Calculated properties

formula  symmetry  theory  result  measured
beta-zirconium nitride iodide  -  r2SCAN  electron DOS mass 2.76 m0; r2SCAN conduction-band effective mass in the lightest direction 0.56 m0; m*_e along the heaviest axis 30.38 m0; splitting between the lowest and next conduction bands at the conduction band minimum 1.26 eV; DOS effective mass m_d* for holes 1.51 m0; smallest principal effective mass of holes 0.62 m0  -
PbHgBr₄  C2/m  r2SCAN  electron DOS mass 0.59 m0; minimum directional electron effective mass 0.41 m0; m*_e along the heaviest axis 1.02 m0; splitting between the lowest and next conduction bands at the conduction band minimum 1.75 eV; DOS effective mass m_d* for holes 1.55 m0; smallest principal effective mass of holes 0.94 m0  -
Ba₂Sn  Pnma  r²SCAN+rVV10  electron DOS mass 0.34 m0; minimum directional electron effective mass 0.17 m0; m*_e along the heaviest axis 0.69 m0; splitting between the lowest and next conduction bands at the conduction band minimum 0.60 eV; DOS effective mass m_d* for holes 0.58 m0; smallest principal effective mass of holes 0.17 m0  -
NaTaO3  R3c  r²SCAN+rVV10  electron DOS mass 2.024 m0; minimum directional electron effective mass 0.59 m0; m*_e along the heaviest axis 0.69 m0; splitting between the lowest and next conduction bands at the conduction band minimum 0.00 eV; DOS effective mass m_d* for holes 16.602 m0; smallest principal effective mass of holes 3.788 m0  -
Li₂MnBr₄  Cmmm  r²SCAN+U  electron DOS mass 3.84 m0; minimum energy separation to the next conduction band for states near the CBM 0.46 eV; minimum directional electron effective mass 0.72 m0; splitting between the lowest and next conduction bands at the conduction band minimum 0.59 eV; DOS effective mass m_d* for holes 5.82 m0; closest approach in energy of the top valence band to the next lower band around the VBM 0.03 eV  -
BaPb₄S₅  I4/m  r²SCAN+rVV10  electron DOS mass 1.05 m0; minimum directional electron effective mass 0.19 m0; m*_e along the heaviest axis 0.52 m0; splitting between the lowest and next conduction bands at the conduction band minimum 0.77 eV; DOS effective mass m_d* for holes 2.15 m0; smallest principal effective mass of holes 0.27 m0  -
Ge4As2Te7  R-3m  r²SCAN+rVV10  electron DOS mass 1.10 m0; minimum directional electron effective mass 0.11 m0; m*_e along the heaviest axis 0.66 m0; splitting between the lowest and next conduction bands at the conduction band minimum 0.45 eV; DOS effective mass m_d* for holes 0.19 m0; smallest principal effective mass of holes 0.09 m0  -
MnInAsSe  R3m  r2SCAN  electron DOS mass 0.13 m0; minimum directional electron effective mass 0.09 m0; m*_e along the heaviest axis 0.28 m0; splitting between the lowest and next conduction bands at the conduction band minimum 1.20 eV; DOS effective mass m_d* for holes 0.98 m0; smallest principal effective mass of holes 0.37 m0  -
AlGe₂Se  P-3m1  r2SCAN  electron DOS mass 1.01 m0; minimum directional electron effective mass 0.30 m0; m*_e along the heaviest axis 0.44 m0; splitting between the lowest and next conduction bands at the conduction band minimum 0.72 eV; DOS effective mass m_d* for holes 1.46 m0; smallest principal effective mass of holes 0.30 m0  -
r-boron monosulfide  -  r²SCAN+rVV10  electron DOS mass 2.84 m0; minimum directional electron effective mass 0.35 m0; m*_e along the heaviest axis 1.07 m0; splitting between the lowest and next conduction bands at the conduction band minimum 0.86 eV; DOS effective mass m_d* for holes 0.93 m0; smallest principal effective mass of holes 0.26 m0  hole mass = 0.93 m_e (in the basal plane, 295 K, micro-ARPES)
KLaSiSe4  P21  r²SCAN+rVV10  electron DOS mass 2.23 m0; minimum directional electron effective mass 0.76 m0; m*_e along the heaviest axis 7.93 m0; splitting between the lowest and next conduction bands at the conduction band minimum 0.43 eV; DOS effective mass m_d* for holes 1.95 m0; smallest principal effective mass of holes 0.25 m0  -
Si₂(CN₂)N₂  Aea2  r2SCAN  electron DOS mass 2.15 m0; minimum directional electron effective mass 0.66 m0; m*_e along the heaviest axis 6.97 m0; splitting between the lowest and next conduction bands at the conduction band minimum 0.68 eV; DOS effective mass m_d* for holes 5.37 m0; smallest principal effective mass of holes 1.81 m0  -
TaSeS3  P-1  r²SCAN+rVV10  electron DOS mass 1.33 m0; minimum directional electron effective mass 0.28 m0; m*_e along the heaviest axis 4.72 m0; splitting between the lowest and next conduction bands at the conduction band minimum 0.55 eV; DOS effective mass m_d* for holes 1.45 m0; smallest principal effective mass of holes 0.37 m0  -
Cu2IBr  Pnma  r²SCAN+D4  electron DOS mass 0.28 m0; minimum energy separation to the next conduction band for states near the CBM 0.76 eV; minimum directional electron effective mass 0.23 m0; m*_e along the heaviest axis 0.33 m0; splitting between the lowest and next conduction bands at the conduction band minimum 0.90 eV; DOS effective mass m_d* for holes 3.82 m0  -
KLuCdPo₃  Cmcm  r²SCAN+rVV10  electron DOS mass 0.17 m0; minimum directional electron effective mass 0.15 m0; m*_e along the heaviest axis 0.22 m0; splitting between the lowest and next conduction bands at the conduction band minimum 0.40 eV; DOS effective mass m_d* for holes 0.54 m0; smallest principal effective mass of holes 0.14 m0  -
barium bismuth tantalate (BaBi₂Ta₂O₉)  I4/mmm  r2SCAN  electron DOS mass 1.37 m0; minimum directional electron effective mass 0.33 m0; m*_e along the heaviest axis 14.49 m0; splitting between the lowest and next conduction bands at the conduction band minimum 0.07 eV; DOS effective mass m_d* for holes 4.38 m0; smallest principal effective mass of holes 1.90 m0  -